Formula & Space group & System & observed & Method & Remark & Result \\
\hline
lithium lanthanum tungstate & P$\bar{1}$ & - & - & DFT-r2SCAN & - & ΔE$_f$ -2.7 eV/atom \\
Co$_3$VHf$_2$ & R$\bar{3}$m & - & - & DFT-r2SCAN & - & net spin moment 0.0 Bohr magnetons per atom \\
SnSi2Ge2 & Cm & - & - & SOGGA & - & ΔE$_f$ 0.1 eV/atom \\
Sr2SiSe4 & P21/m & - & - & r2SCAN+rVV10 & - & shear modulus G 16.7 GPa; tensile modulus 43.5 GPa; negative ratio of transverse to axial strain 0.30; ρ 4.48 g/cm³; incompressibility K 35.8 GPa; universal elastic anisotropy index 1.6 \\
Pd5SnBi & P4/mmm & - & - & DFT-r2SCAN & - & optical dielectric constant (real part, 633 nm) -13; imaginary part of the dielectric constant at a wavelength of 633 nm 22 \\
SnH$_6$C$_2$P$_2$O$_6$ & P31c & - & - & r2SCAN+rVV10 & - & net spin moment 0.0 Bohr magnetons per atom \\
Pt$_5$Ge$_2$ & C2/c & - & - & DFT-r2SCAN & - & elastic constant C$_{44}$ 61.5 GPa; elastic constant C$_{55}$ 42.8 GPa; elastic constant C$_{66}$ 48.8 GPa; elastic constant C$_{15}$ 33.3 GPa; elastic constant C$_{25}$ 7.6 GPa; elastic constant C$_{35}$ 10.6 GPa \\
LuClI$_2$ & P2$_1$/m & - & - & PET-OMat-S+D3(BJ) (machine-learned potential) & - & G$_{Hill}$ 8.37 GPa; aggregate Young's modulus Y (VRH) 21.29 GPa; frequency of the highest optical mode at Γ in the computed cell 229.5 cm⁻¹; Poisson's ratio (Voigt–Reuss–Hill average) 0.271 \\
EuFe4P12 & No. 204 & - & - & DFT-r2SCAN & - & bulk elastic modulus 157 GPa \\
Ta3Hf on amorphous Al2O3 & - & - & - & r2SCAN with HSE06 band edges & a learned potential made the glass; doubtful & p-type barrier height 4.671 eV \\
jalpaite CuAg$_3$S$_2$ & - & - & band gap 1.05 eV (room-temperature tetragonal, powder, 300 K, diffuse reflectance) & DFT-r2SCAN & - & non-SOC r2SCAN band gap 0.47 eV \\
VMnCsCl$_6$ & P312 & (11$\bar{2}$0) facet, 6.3-Å-thick slab & - & DFT-PBEsol & - & calculated band gap 0.5 eV \\
CaCu(SeO3)2 & C2/c & - & - & DFT-r2SCAN & - & √⟨u_a²⟩ of Ca at 298 K 0.116 Å; root-mean-square displacement of calcium atoms along b at 298 K 0.103 Å; u$_{rms}$,∥c(Ca, 298 K) 0.091 Å; √⟨u_a²⟩ of Cu at 298 K 0.123 Å; root-mean-square displacement of copper atoms along b at 298 K 0.080 Å; u$_{rms}$,∥c(Cu, 298 K) 0.090 Å \\
SnMoBa$_2$As$_4$ & P$\bar{1}$ & - & - & DFT-r2SCAN & - & V/N 31 Å³/atom \\
Fe$_4$MoTi$_5$ & P4/mmm & - & - & DFT-r2SCAN & - & CIELAB lightness L* 81; a* coordinate in CIELAB color space 1; CIE b* 0.00; C* value in CIELAB color space 1 \\
Al$_4$NiCoW$_2$ & P4/mmm & - & - & MACE-MPA-0 (machine-learned potential) & - & ΔE$_f$ -0.3 eV/atom \\
HfNaS$_2$ & R$\bar{3}$m & - & - & DFT-HSE06 & - & V/N 19 Å³/atom \\
TiCa$_2$O$_4$ & I4/mmm & - & - & DFT-r2SCAN & - & frequency ω of the strongest infrared-active mode 45 cm⁻¹; integrated molar absorption coefficient of the strongest IR band 2831 km/mol; total intensity of the IR-active modes 10609 km/mol; largest ω$_{LO}$ among the polar modes 824 cm⁻¹ \\
WTa$_3$ & R$\bar{3}$m & - & - & DFT-r2SCAN & - & electric field gradient V$_{zz}$ at Ta -7.72 ×10²¹ V/m²; Ta quadrupolar asymmetry parameter η$_Q$ 0.10; modulus of the tantalum nuclear quadrupole coupling e²Qq/h 592 MHz; highest-frequency Ta NQR line 127 MHz; electric field gradient V$_{zz}$ at W -5.28 ×10²¹ V/m²; W quadrupolar asymmetry parameter η$_Q$ 0.00 \\
Ba2PtGaAl2 & P4mm & - & - & DFT-r2SCAN & - & density of states at the Fermi level 0.41 per eV per atom \\
Sr$_4$As$_2$O(001)/InGaP$_2$(001) [zincblende (100)] interface & - & - & - & r2SCAN+rVV10 with HSE06 band edges & - & VBO (Sr$_4$As$_2$O − InGaP$_2$) -0.23 eV; CBO (Sr$_4$As$_2$O − InGaP$_2$) -0.26 eV \\
CuZr$_3$Hf$_3$Sb$_2$ & P$\bar{6}$2m & - & - & DFT-r2SCAN & - & mean interband ε″ (800–2500 nm) 27 \\
BiScO$_2$I$_2$ & P4mm & - & - & r2SCAN+rVV10 & - & ΔE$_f$ -2.1 eV/atom \\
MnZrTaO6 & P42nm & - & - & r2SCAN+U and HSE06 & has imaginary modes & clamped-ion dielectric permittivity ε(∞) 4.83; optical index n 2.20; birefringence magnitude 0.238; electronic zero-frequency reflectivity R(0) 0.140; electronic part of the polarisability (α$_{el}$) 14.2 Å³ per formula unit; largest ω$_{LO}$ among the polar modes 795 cm⁻¹ \\